Computed values

kotulskite (PdTe) (P63/mmc); GGA-PBE; volume: 22.6 Å³/atom; vs expt.: volume 21.17 Å³/atom (diffraction)
hexagonal LuMnNi4 (P6_3mc, #186); r²SCAN; largest atomic moment: 4.06 μB; magnetisation: 0.85 T; size of the spin polarisation at Fermi level: 56 %; lead of parallel spins over the best other order: 30 meV per magnetic atom
CsAgAlF6 (C2/c); r²SCAN; calculated least direct gap: 0.97 eV
monoclinic Co2Nb4O13 (C2/m, #12), without spin polarization; r2SCAN+U; density: 4.86 g/cm³
NiAs-type scandium monotelluride, -1.2% [0001] uniaxial strain; r²SCAN; resistivity times mean free path, ρλ (in the basal plane): 31.11 10⁻¹⁶ Ω m²; resistivity times mean free path, ρλ (along c): 12.40 10⁻¹⁶ Ω m²; energy relative to the unstrained cell: 0.522 meV/atom; uniaxial stress, positive in tension: -0.649 GPa
perovskite mercury titanate (R-3c, #167); r²SCAN; energy of formation: -2.08 eV/atom
hexagonal CsVBr3 (P6_3/mmc, #194), FM ordering; r²SCAN; largest spin moment on one atom: 2.643 μB; vs expt.: CsVBr3 (CsNiCl3 type, P63/mmc): ordered moment 1.8 μB (for V, extrapolated to 0 K, neutron diffraction)
tetragonal InGaP2 (P4/mmm, #123); MACE-MPA-0 (machine-learned potential); bulk modulus: 85 GPa
TlZn2TaO6 (R3); HSE; calculated least direct gap: 3.54 eV
cubic FeNi4Al3 (Im-3m, #229); r²SCAN; density: 6.62 g/cm³; cohesive energy: 4.77 eV/atom; states at Fermi level: 0.447 per eV per atom
tetragonal Pt3Ga4Ge2 (I4/mmm, #139); r²SCAN; width of the hyperbolic range of photon energy: 0.00 eV; chroma C*: 11; lightness L*: 83; redness a*: 5; yellowness b*: 10; least plasma energy over polarisations: 5.91 eV
Mn3Al (I4/mmm), double counting: fixed, kelvin: 600; PBEsol+DMFT at 600 K with a fixed double counting, paramagnetic; paramagnet's gap by DMFT: 0.0 eV; paramagnet's largest lasting local moment along one axis by DMFT: 2.8 μB; largest instantaneous local moment along one axis by DMFT: 3.20 μB
SbGaSe2S, sheet, 180°-twisted bilayer, Se-on-Sb stacking; r2SCAN+rVV10 (remark: doubtful: it includes the strain energy of another functional's geometry); binding energy of the two layers: 0.274 J/m²
wurtzite GaSb (P63mc); DFT-LDA; lowest optical phonon at the zone centre (negative if imaginary): 38.28 cm⁻¹
rhombohedral Gd3CNH2 (R3m, #160); r²SCAN; volume: 14.8 Å³/atom
monoclinic Ba4CuRuO8 (C2/m, #12); r²SCAN; net moment: 0.00 μB/atom
rhombohedral Au7B (R-3, #148), without spin polarization; r²SCAN; bulk modulus: 144 GPa
orthorhombic Na3AgS2 (Ibam, #72); r2SCAN+rVV10; density: 2.94 g/cm³; energy above competing phases: -13 meV/atom; cohesive energy: 3.13 eV/atom
monoclinic IrSiS (P2_1/c, #14); r²SCAN; calculated least direct gap: 1.46 eV
rhombohedral Y2Re2I (R-3m, #166); r2SCAN+rVV10; highest plasma frequency of any direction: 2.76 eV; ratio of the middle to the lowest plasma frequency: 3.8
Hf3Zn4Ge2 (P-62m); r²SCAN; net moment: 0.00 μB/atom
NaNCO (R3m); GGA-PBEsol; mean electron mass: 0.65 m_e
AgI (Fm-3m); DD-RSH-CAM with spin-orbit coupling; calculated excess of the least direct gap over the band gap by DD-RSH-CAM: 1.31 eV
cubic Ra2PdZrO6 (Fm-3m, #225); r²SCAN; net moment: 0.00 μB/atom
cubic Cs2NaLuH6 (Fm-3m, #225); GGA-PBE; volume: 19.5 Å³/atom
trigonal trimagnesium diantimonide (Mg3Sb2) (P-3m1, #164), [11-20] axis strained by -1.5%, remaining dimensions unchanged; GGA-PBEsol; mean distance to the nearest neighbour: 2.859 Å; shortest distance from Mg to its first shell of neighbours: 2.810 Å; longest distance from Mg to its first shell of neighbours: 3.224 Å
NiPd2 (R-3m); r²SCAN; net moment: 0.00 μB/atom
HgNiS2 (P21/c); r²SCAN; electronic permittivity: 14.14
tetragonal HfZrSi2O8 (I-4m2, #119), B_Si center (site 2 of 2), 1 of 8 replaced; GGA-PBEsol (remark: doubtful); substitution energy: 3.81 eV
monoclinic AuAgPb3 (C2, #5); MACE-MPA-0 (machine-learned potential); lowest optical phonon at the zone centre (negative if imaginary): 11.41 cm⁻¹
monoclinic Lu2CoCrO6 (P2_1/c, #14); r2SCAN+U; density: 8.95 g/cm³; energy above competing phases: 14 meV/atom
UOBr4 (I4/m); r2SCAN+D4; density: 5.09 g/cm³; energy above competing phases: 9 meV/atom